DFT results

- Co2La6N in C2/m: r²SCAN+rVV10 hull distance 95 meV atom⁻¹, atomization energy per atom 4.76 eV atom⁻¹, total density of states (TDOS) at EF 0.72 per eV per atom, γ_band 15.30 mJ/(mol K²), crystallographic density Dx 6.18 g/cm3
- InNSr3 in Pm-3m: r²SCAN+rVV10 hull distance 52 meV atom⁻¹, atomization energy per atom 3.29 eV atom⁻¹, total density of states (TDOS) at EF 0.55 per eV per atom, γ_band 6.45 mJ/(mol K²), crystallographic density Dx 4.48 g/cm3
- In5ScY4 in P4/mmm: DFT-r2SCAN hull distance 24 meV atom⁻¹, atomization energy per atom 3.83 eV atom⁻¹, total density of states (TDOS) at EF 0.47 per eV per atom, γ_band 11.2 mJ/(mol K²), crystallographic density Dx 6.32 g/cm3
- As2Ir3La2NiP2 in P2, (2,2) superlattice: PBEsol+DMFT electronic specific heat coefficient Cel/T 16.42 mJ/(mol K²)
- Cu2S2Se2SnZn in Fmm2: r²SCAN, quasi-harmonic to first order, at constant pressure, with the electrons' part, if any CP (r²SCAN, T = 300 K) 188.8 J/(mol K)
- perovskite IrO3Sr in Pnma: DFT-r2SCAN vibrational entropy S_vib at T = 50 K 9.0 J/(mol K), vibrational entropy S_vib at T = 100 K 33.0 J/(mol K), vibrational entropy S_vib at T = 200 K 80.0 J/(mol K), vibrational entropy S_vib at T = 298 K 118.0 J/(mol K), vibrational entropy S_vib at T = 600 K 196.0 J/(mol K), vibrational entropy S_vib at T = 1000 K 257.5 J/(mol K)
- La2Sr3Te6Y in C2/m: r²SCAN+rVV10 hull distance 44 meV atom⁻¹, atomization energy per atom 4.66 eV atom⁻¹, total density of states (TDOS) at EF 0.45 per eV per atom, γ_band 12.7 mJ/(mol K²), crystallographic density Dx 5.66 g/cm3, ΔHf (incl. SOC) -1.845 eV atom⁻¹
- Ba6Cl2Se3Te in C2/m: r²SCAN+rVV10 hull distance 17 meV atom⁻¹, atomization energy per atom 4.51 eV atom⁻¹, total density of states (TDOS) at EF 0.33 per eV per atom, γ_band 9.4 mJ/(mol K²), crystallographic density Dx 4.89 g/cm3, ΔHf (incl. SOC) -2.296 eV atom⁻¹
- low albite (AlNaO8Si3): DFT-r2SCAN vibrational entropy S_vib at T = 50 K 16 J/(mol K), vibrational entropy S_vib at T = 100 K 53 J/(mol K), vibrational entropy S_vib at T = 200 K 135 J/(mol K), vibrational entropy S_vib at T = 298 K 207 J/(mol K), vibrational entropy S_vib at T = 600 K 377 J/(mol K), vibrational entropy S_vib at T = 1000 K 525 J/(mol K); vs experimental value: standard entropy = 207.3 J/(mol K) (298.15 K, evaluated compilation)
- GaMn2Rh3 in Cmmm: DFT-r2SCAN hull distance 6 meV atom⁻¹, atomization energy per atom 4.86 eV atom⁻¹, total density of states (TDOS) at EF 0.37 per eV per atom, γ_band 5.22 mJ/(mol K²), crystallographic density Dx 9.78 g/cm3
- Mg3VNi2 in Fd-3m: DFT-r2SCAN hull distance 0.0 meV atom⁻¹, atomization energy per atom 3.33 eV atom⁻¹, total density of states (TDOS) at EF 0.29 per eV per atom, γ_band 4.14 mJ/(mol K²), crystallographic density Dx 4.31 g/cm3
- PoPt2Se3 in C2/m: r²SCAN+rVV10 hull distance 48 meV atom⁻¹, atomization energy per atom 4.15 eV atom⁻¹, total density of states (TDOS) at EF 0.10 per eV per atom, γ_band 1.50 mJ/(mol K²), crystallographic density Dx 9.32 g/cm3, ΔHf (incl. SOC) -0.317 eV atom⁻¹
- Y6AuTe5 in C2/m: r²SCAN+rVV10 hull distance 0.0 meV atom⁻¹, atomization energy per atom 5.04 eV atom⁻¹, total density of states (TDOS) at EF 0.27 per eV per atom, γ_band 7.7 mJ/(mol K²), crystallographic density Dx 6.56 g/cm3, ΔHf (incl. SOC) -1.506 eV atom⁻¹
- Fe6Ga6Mn in Immm: DFT-r2SCAN hull distance 0.0 meV atom⁻¹, atomization energy per atom 3.86 eV atom⁻¹, total density of states (TDOS) at EF 0.33 per eV per atom, γ_band 10.0 mJ/(mol K²), crystallographic density Dx 7.53 g/cm3
- carbon glass (3.464 g/cm3): r²SCAN+rVV10 (remark: a learned potential made the glass; the glass is under strong stress) vibrational entropy (300 K) 0.336 k_B per atom, vibrational zero-point energy 179 meV atom⁻¹
- Ca3In2Ga4 in P3m1: DFT-r2SCAN hull distance 35 meV atom⁻¹, atomization energy per atom 3.05 eV atom⁻¹, total density of states (TDOS) at EF 0.13 per eV per atom, γ_band 2.70 mJ/(mol K²), crystallographic density Dx 5.03 g/cm3